Crystal; Symmetry; System; Functional; Remark; Result; measured
europium borohydride (Eu(BH4)2); No. 60; -; DFT (r2SCAN); -; "electric field gradient Vzz at Eu 7.58 ×10²¹ V/m²; electric field gradient asymmetry η at the europium nucleus 0.38; Eu NQCC (absolute value) 166 MHz; highest Eu NQR frequency 48.3 MHz; electric field gradient Vzz at B 0.28 ×10²¹ V/m²; electric field gradient asymmetry η at the boron nucleus 0.33"; -
MnPt14Ga; Amm2; -; DFT (r2SCAN); -; "number of electrons in occupied 3d states per Mn atom 5.5; normalized first moment of the occupied Mn 3d projected density of states about EF -2.94 eV; number of electrons in occupied 5d states per Pt atom 8.9; normalized first moment of the occupied Pt 5d projected density of states about EF -3.36 eV; number of electrons in occupied 4s states per Ga atom 1.2; normalized first moment of the occupied Ga 4s projected density of states about EF -7.55 eV"; -
MgTaCo2; No. 123; +1.6% biaxial strain parallel to (001); DFT (r2SCAN); without LO-TO splitting; top zone-centre optical mode 300 1/cm; -
Rb2NaGaBi2; No. 72; -; r2SCAN+rVV10; -; calculated energy band gap 0.59 eV; -
Y2MnS4; No. 227; -; mBEEF; -; effective mass of electrons 0.32 mₑ; -
CsK2Au3; No. 123; -; hybrid DFT (HSE06); -; bandgap calculated with spin–orbit coupling (SOC) 0.00 eV; -
antiperovskite Ca3SnO; -; Sn_O center, defect formation energy minimized over growth conditions; r2SCAN with HSE06 band edges; -; formation energy with the Fermi level at midgap 5.30 eV; -
Ba5Cr5O14; P-3m1; -; DFT (r2SCAN); -; "largest atomic magnetic moment 2.26 μ_B; μ_0M_s 0.00 T; energy gain of the FM state over the most stable alternative spin configuration -83 meV per magnetic atom"; ordered moment 0.9 μB (5-layer polytype, for Cr, 5 K, neutron powder diffraction)
AuCu2GaS4; No. 42; -; PET-OMAD-S (machine-learned potential); -; average volume per atom 18.6 Å^3/atom; -
SrSc2S3O; No. 36; +0.75% biaxial strain parallel to (001); DFT-PBEsol; -; "energy difference ΔE with respect to the unstrained lattice 0.745 meV per atom; average in-plane stress (σxx + σyy)/2 (tensile > 0) 0.930 GPa"; -
YZrCu2; No. 123; -; DFT (r2SCAN); -; "interband contribution to ε2 at 0.5 eV 50; interband contribution to ε2 at 0.75 eV 49; interband contribution to ε2 at 1 eV 38; interband contribution to ε2 at 1.25 eV 22; interband contribution to ε2 at 1.5 eV 15; interband contribution to ε2 at 2 eV 13"; -
KBaVO4; No. 62; -; DFT (r2SCAN); -; average volume per atom 17.0 Å^3/atom; volume 16.99 Å³/atom (diffraction)
SrB5O7F3; No. 36; -; hybrid DFT (HSE06); -; "calculated minimum direct band gap 8.62 eV; bandgap calculated with spin–orbit coupling (SOC) 8.62 eV"; -
lithium aluminum ditelluride (LiAlTe2); No. 122; V_Li center; r2SCAN+rVV10 with HSE06 band edges; further charges may be stable; "ε(-/0) − Ev 0.65 eV; Ec − ε(-/0) 2.44 eV"; -
BaCu2O3; No. 65; -; PBEsol+U; -; static εr 14.8; -
CdAlAsSe; No. 160; -; r2SCAN+rVV10; -; "average Bader charge of Cd 0.71 e; average Bader charge of Al 2.10 e; average Bader charge of As -1.74 e; average Bader charge of Se -1.07 e"; -
U2ReSi3; No. 194; -; DFT (r2SCAN); -; calculated energy band gap 0.00 eV; -
K4PtO4; No. 12; -; r2SCAN shifted to the HSE06 gap; -; "principal refractive index at 589 nm (35° from a) 1.49; refractive index n for 589 nm light polarised at 51° to the c axis 2.12; n(589 nm) at 12° from the b axis 2.32"; -
Heusler Ru2MnGa; No. 225; -; MS2; -; spin moment of manganese 2.17 μ_B; -
TaNb2W3; No. 123; -; optB88-vdW; -; average volume per atom 17.0 Å^3/atom; -
BaIrSnGe; No. 129; -; DFT (r2SCAN); -; "second-order elastic constant C11 128 GPa; second-order elastic constant C12 42.3 GPa; second-order elastic constant C13 29.8 GPa; second-order elastic constant C33 88.6 GPa; second-order elastic constant C44 16.7 GPa; second-order elastic constant C66 47.6 GPa"; -
hexagonal Zr(0001) on cubic BaO(100); -; -; r2SCAN+rVV10; -; "shortest distance across the interface 2.03 Å; interface dipole barrier 3.46 eV"; -
CuIn; No. 12; -; DFT (r2SCAN); -; "absorption cross section per unit volume of a small sphere in water from 400 to 700 nm 10 μm²/μm³; absorption cross section per unit volume of a small sphere in water from 700 to 1350 nm 3.5 μm²/μm³"; -
Rb2MoOBr5; No. 107; -; r2SCAN+rVV10; -; largest local spin magnetic moment μ_spin 0.477 μ_B; -
MoMn4Al; No. 216; -; DFT (r2SCAN); -; "ħω_p (intraband, unscreened) 2.36 eV; lowest plasmon energy ħω_pl 18.91 eV; solar absorptivity of the opaque material 40 %; luminous transmittance of a 10 nm thick film 15 %; absorptive part ε2 of the interband dielectric function averaged from 800 to 2500 nm 48"; -
ScTe2; No. 71; -; r2SCAN+rVV10; -; "reflectance dip wavelength 610 nm; reflectance R(λ_dip) 35 %"; -
1T-platinum(IV) selenide; No. 164; at a temperature of 600 K; r2SCAN+rVV10; -; "phonon frequency at which cumulative κ_lat reaches 50% of the total 73 1/cm; phonon frequency at which cumulative κ_lat reaches 90% of the total 129 1/cm"; -
BaCaZn2; No. 123; -; DFT (r2SCAN); -; "number of electrons in occupied 5p states per Ba atom 6.0; normalized first moment of the occupied Ba 5p projected density of states about EF -14.07 eV; number of electrons in occupied 3d states per Zn atom 10; normalized first moment of the occupied Zn 3d projected density of states about EF -7.20 eV"; -
Im-3m Mo(110) on C2/m Lu2Si2O7(110); -; -; r2SCAN+rVV10; this method failed a lab check: work of separation; ideal work of separation 1.24 J/m²; -
C2H4Ba2F2O6S2; No. 14; -; r2SCAN+rVV10; -; "shear modulus G 18.2 GPa; Young's modulus of elasticity 48.0 GPa; Poisson's ratio σ 0.32; crystal density 3.60 g/cm3; K 42.9 GPa; universal anisotropy 0.61"; -
Na2AgCuF6; No. 14; -; DFT (r2SCAN); -; "electron effective mass for density of states calculations 7.7 mₑ; effective conduction band density of states (300 K) 5.3e+20 per cm³; energy distance to the next-lowest conduction band with the same spin orientation 0.00 eV; effective mass (holes) 2.3 mₑ; effective hole mass for density of states calculations 5.6 mₑ; effective density of states for holes at T = 300 K 3.4e+20 per cm³"; -
BaB2ZrS3O3; No. 1; -; DFT (r2SCAN); -; "softest optical mode frequency at q = 0 (negative if unstable) 83.22 1/cm; mean high-frequency relative permittivity 4.546; orientationally averaged refractive index in the long-wavelength limit 2.132"; -